ordered Sn0.125Si0.875 (space group P3m1, #156) by DFT (PBEsol) (remark: doubtful: differences from other cells or methods may come from unequal k-meshes, smearings or other settings) => mean linear thermal expansivity at 300 K -0.377 ppm/K, Grüneisen γ(300 K) -0.058, absolute entropy at 298.15 K 24.69 J/(mol K)
CaZn2As2 (space group P-3m1, #164) by PET-OMAD-S (machine-learned potential) => lowest optical phonon frequency at Γ (imaginary shown as negative) 71.11 cm^-1, mean linear thermal expansivity at 300 K 15.83 ppm/K, CTE perpendicular to c at 300 K 9.238 ppm/K, CTE ∥ c at 300 K 29.01 ppm/K, Grüneisen γ(300 K) 1.508, constant-pressure heat capacity (Cp) at 300 K 121.55 J/(mol K)
Pt3AuZn4 (space group I4/mmm, #139) by PET-MAD, harmonic, on a structure that the potential relaxed and DFT didn't => MLIP ratio of the top to the bottom of the first phonon gap (1 if gapless) 1, vibrational zero-point energy calculated with a machine learning force field 24.0 meV per atom, S_vib (298 K, MLIP) 315.2 J/(mol K)
Nowotny–Juza lithium zinc phosphide (LiZnP) by DFT (PBEsol) => mean linear thermal expansivity at 300 K 14.90 ppm/K, Grüneisen γ(300 K) 1.336, constant-pressure heat capacity (Cp) at 300 K 66.09 J/(mol K), absolute entropy at 298.15 K 73.50 J/(mol K)
Cs2TlIrCl6 (space group Fm-3m), element: Cs by r2SCAN, harmonic, at constant volume => molar heat capacity at constant volume at 298 K (harmonic, r²SCAN) 238 J/(mol K)
chalcopyrite CuAlSe2 (space group I-42d) by PET-OMAD-S (machine-learned potential) => lowest optical phonon frequency at Γ (imaginary shown as negative) 59.13 cm^-1, mean linear thermal expansivity at 300 K 6.814 ppm/K, Grüneisen γ(300 K) 0.799, constant-pressure heat capacity (Cp) at 300 K 92.48 J/(mol K), absolute entropy at 298.15 K 136.96 J/(mol K)
HfZrH (space group Cmme, #67), element: H by PBEsol, harmonic => ratio of upper to lower edge frequency of the lowest phonon band gap (PBEsol, 1 if no gap) 5.33, PBEsol zero-point energy 98.5 meV per atom, phonon entropy at 298 K calculated with the PBEsol functional 84.3 J/(mol K), constant-volume heat capacity at 298 K (PBEsol, harmonic approximation) 50.1 J/(mol K), phonon band centre of the H sublattice (DFT-PBEsol) 1354 cm^-1, 1D u_rms (H, 298 K, PBEsol) 0.129 Å
Os (space group P63/mmc) by DFT (PBEsol) => lowest optical phonon frequency at Γ (imaginary shown as negative) 168.5 cm^-1, mean linear thermal expansivity at 300 K 4.682 ppm/K, CTE perpendicular to c at 300 K 4.199 ppm/K, CTE ∥ c at 300 K 5.647 ppm/K, Grüneisen γ(300 K) 2.129, constant-pressure heat capacity (Cp) at 300 K 24.19 J/(mol K) [expt.: linear thermal expansion coefficient = 5.1 10⁻⁶/K (polycrystal, 298 K, CRC Handbook value), linear thermal expansion coefficient = 4.9 10⁻⁶/K (hcp, in the basal plane), linear thermal expansion coefficient = 5.9 10⁻⁶/K (hexagonal, powder, along c, 323 K, X-ray diffraction), Grüneisen parameter = 2 (close-packed), heat capacity = 24.9 J/(mol K) (hexagonal, 298 K)]
zircon-type NbBO4 by PBEsol, quasi-harmonic to first order, at constant pressure => PBEsol specific heat at constant pressure at 300 K 91.2 J/(mol K)
orthorhombic molybdenum digermanide (MoGe2), element: Ge by PBEsol, harmonic => ratio of upper to lower edge frequency of the lowest phonon band gap (PBEsol, 1 if no gap) 1, PBEsol zero-point energy 37.6 meV per atom, phonon entropy at 298 K calculated with the PBEsol functional 83.4 J/(mol K), phonon band centre of the Ge sublattice (DFT-PBEsol) 195 cm^-1, PBEsol average force constant of germanium 177 N/m, 1D u_rms (Ge, 0 K, PBEsol) 0.0364 Å
AuAg (space group P4/mmm, #123) by PET-OMAD-S (machine-learned potential) => lowest optical phonon frequency at Γ (imaginary shown as negative) 99.04 cm^-1, mean linear thermal expansivity at 300 K 14.18 ppm/K, Grüneisen γ(300 K) 2.370, constant-pressure heat capacity (Cp) at 300 K 50.24 J/(mol K), absolute entropy at 298.15 K 88.36 J/(mol K) [expt.: Au0.5Ag0.5 (alloy, Fm-3m): linear thermal expansion coefficient = 16.4 10⁻⁶/K (273 to 373 K, weighing in water at several temperatures)]
K2NiF5 (space group P4/mmm, #123) by harmonic phonons (r2SCAN+U, with PBEsol+U's Born charges) => first phononic bandgap edge ratio f_upper/f_lower from r2SCAN+U (1 when there is no gap) 1.08, zero-point vibrational energy (ZPVE) calculated with r2SCAN+U 46.5 meV per atom, vibrational entropy at 298 K (r2SCAN+U) 224.8 J/(mol K), r2SCAN+U harmonic constant-volume heat capacity at 298 K 172.0 J/(mol K)
Al2B2P2O11 (space group C2, #5) by PBEsol, harmonic => ratio of upper to lower edge frequency of the lowest phonon band gap (PBEsol, 1 if no gap) 1.03, PBEsol zero-point energy 107.3 meV per atom, phonon entropy at 298 K calculated with the PBEsol functional 265 J/(mol K), constant-volume heat capacity at 298 K (PBEsol, harmonic approximation) 248 J/(mol K)
CsLuZn3Te5 (space group R3m, #160) by PBEsol, quasi-harmonic to first order, at constant pressure, with the electrons' part, if any => PBEsol specific heat at constant pressure at 300 K 245 J/(mol K)
rock-salt scandium arsenide (ScAs) (space group Fm-3m, #225) by DFT (PBEsol) => mean linear thermal expansivity at 300 K 10.36 ppm/K, Grüneisen γ(300 K) 1.486, constant-pressure heat capacity (Cp) at 300 K 47.22 J/(mol K), absolute entropy at 298.15 K 59.34 J/(mol K)
rock-salt SrO (space group Fm-3m) by PET-OMAD-S (machine-learned potential) => mean linear thermal expansivity at 300 K 12.74 ppm/K, Grüneisen γ(300 K) 1.511, constant-pressure heat capacity (Cp) at 300 K 46.00 J/(mol K), absolute entropy at 298.15 K 56.64 J/(mol K) [expt.: linear thermal expansion coefficient = 13.7 10⁻⁶/K (NaCl type, 273 to 573 K), Grüneisen parameter = 1.68 (NaCl structure, thermodynamic), heat capacity = 10.8 cal/(mol K) (298 K), standard entropy = 54.4 J/(mol K) (298.15 K, evaluated compilation)]
caesium zirconate (Cs2ZrO3) (space group Cmcm, #63), temperature: 300 by self-consistent phonons (a learned potential corrected by r2SCAN, on DFT's structure as the potential relaxed it when warm) => minimum static SCPH frequency in the supercell at 300 K with a machine-learned potential corrected to r2SCAN 24 cm^-1, static ω of the softest cell-doubling phonon (T = 300 K, SCPH, r²SCAN-corrected ML potential) 26 cm^-1, static-limit frequency of the softest q = 0 optical phonon at 300 K from SCPH with a machine-learned force field corrected to r²SCAN 47 cm^-1, SCPH anharmonicity parameter σ at T = 300 K with an interatomic potential corrected to the r2SCAN level 0.23, SCPH lattice vibrational free energy at 300 K (r2SCAN-corrected machine-learned force field) -11.3 meV per atom, vibrational entropy at 300 K from SCPH with an r2SCAN-corrected machine-learning potential 195.0 J/(mol K)
wurtzite aluminium phosphide (AlP) (space group P63mc, #186) by DFT (PBEsol) => lowest optical phonon frequency at Γ (imaginary shown as negative) 99.12 cm^-1, mean linear thermal expansivity at 300 K 2.604 ppm/K, CTE perpendicular to c at 300 K 2.715 ppm/K, CTE ∥ c at 300 K 2.380 ppm/K, Grüneisen γ(300 K) 0.405, constant-pressure heat capacity (Cp) at 300 K 41.36 J/(mol K) [expt.: AlP (F-43m): linear thermal expansion coefficient = 4.5 10⁻⁶/K (300 K), heat capacity = 10 cal/(mol K) (298 K); AlP (zinc blende, F-43m): linear thermal expansion coefficient = 4.5 10⁻⁶/K]
HfVH3 (space group P4/nmm, #129), element: H by PBEsol, harmonic, at constant volume => constant-volume heat capacity at 298 K (PBEsol, harmonic approximation) 53.5 J/(mol K)
NaCl-type cesium iodide (CsI) by DFT (PBEsol) => mean linear thermal expansivity at 300 K 40.59 ppm/K, Grüneisen γ(300 K) 1.659, constant-pressure heat capacity (Cp) at 300 K 52.64 J/(mol K), absolute entropy at 298.15 K 126.20 J/(mol K) [expt.: CsI (CsCl type, Pm-3m): Grüneisen parameter = 2.01 (270 K, thermal expansion), heat capacity = 52.8 J/(mol K); CsI (Pm-3m): linear thermal expansion coefficient = 50 10⁻⁶/K (298 to 323 K), standard entropy = 29.41 cal/(mol K) (298 K)]
PaPbSb (space group P4/nmm, #129) by PBEsol, quasi-harmonic to first order, at constant pressure => PBEsol specific heat at constant pressure at 300 K 76.8 J/(mol K)
lithium peroxide (Li2O2) (space group P-62m, #189) by r2SCAN, harmonic, at constant volume => molar heat capacity at constant volume at 298 K (harmonic, r²SCAN) 73.2 J/(mol K) [expt.: Li2O2 (P63/mmc): heat capacity = 70.6 J/(mol K) (298 K)]
MgNi2H5 (space group Cmmm) by PBEsol, harmonic => ratio of upper to lower edge frequency of the lowest phonon band gap (PBEsol, 1 if no gap) 1.1, PBEsol zero-point energy 126.8 meV per atom, phonon entropy at 298 K calculated with the PBEsol functional 106.4 J/(mol K), constant-volume heat capacity at 298 K (PBEsol, harmonic approximation) 110.4 J/(mol K)
pyrite-type RuS2 (space group Pa-3) by PET-OMAD-S (machine-learned potential) => lowest optical phonon frequency at Γ (imaginary shown as negative) 170.7 cm^-1, mean linear thermal expansivity at 300 K 6.721 ppm/K, Grüneisen γ(300 K) 1.472, constant-pressure heat capacity (Cp) at 300 K 63.18 J/(mol K), absolute entropy at 298.15 K 58.05 J/(mol K) [expt.: heat capacity = 62.2 J/(mol K) (pyrite type, 298 K), standard entropy = 56.04 J/(mol K) (powder, 298.15 K, adiabatic calorimetry)]
TlAcTe2 (space group R-3m, #166) by PBEsol, harmonic => ratio of upper to lower edge frequency of the lowest phonon band gap (PBEsol, 1 if no gap) 1.11, PBEsol zero-point energy 13.2 meV per atom, phonon entropy at 298 K calculated with the PBEsol functional 216.8 J/(mol K), constant-volume heat capacity at 298 K (PBEsol, harmonic approximation) 98.8 J/(mol K)
YAg2 (space group I4/mmm) by DFT (PBEsol) => absolute entropy at 298.15 K 128.67 J/(mol K)
Sr2PdC3 (space group P3m1, #156) by PBEsol, harmonic => ratio of upper to lower edge frequency of the lowest phonon band gap (PBEsol, 1 if no gap) 1, PBEsol zero-point energy 88.8 meV per atom, phonon entropy at 298 K calculated with the PBEsol functional 163.2 J/(mol K)
LiAuTe (space group F-43m, #216) by a learned potential, quasi-harmonic to first order, at constant pressure, on a structure that the potential relaxed and DFT didn't => molar heat capacity C_p at 300 K using a machine-learning force field 74.1 J/(mol K)
WGe2Ru (space group Fm-3m, #225) by PET-OMAD-S (machine-learned potential) => lowest optical phonon frequency at Γ (imaginary shown as negative) 112.8 cm^-1, mean linear thermal expansivity at 300 K 11.57 ppm/K, Grüneisen γ(300 K) 2.741, constant-pressure heat capacity (Cp) at 300 K 98.12 J/(mol K), absolute entropy at 298.15 K 146.04 J/(mol K)
LiGaGeO4 (space group I-4), temperature: 300 by PET-MAD, anharmonic (SCPH), at 300 K, on a structure that the potential relaxed and DFT didn't => SCPH atomic volume at 300 K using a machine learning interatomic potential 12.73 A^3/atom, SCPH vibrational entropy S_vib at 300 K (MLIP) 121.8 J/(mol K) [expt.: LiGaGeO4 (R-3): volume = 12.41 Å³/atom (diffraction)]
BaNi2Ge2 (space group C2/m, #12) by PET-MAD, harmonic (on a structure that the potential relaxed and DFT didn't) => MLIP ratio of the top to the bottom of the first phonon gap (1 if gapless) 1, vibrational zero-point energy calculated with a machine learning force field 29.2 meV per atom, S_vib (298 K, MLIP) 180.0 J/(mol K), harmonic heat capacity at 298 K by a learned potential 117.5 J/(mol K)
Sr2LaTi2O7 (space group I4mm, #107) by PBEsol+DMFT at 600 K => magnetic-ion character at the poorer band edge in DMFT, set to 0 if gapless or if a wide band determines the gap 0.0 %, electronic heat capacity coefficient by DMFT 20 mJ/(mol K²)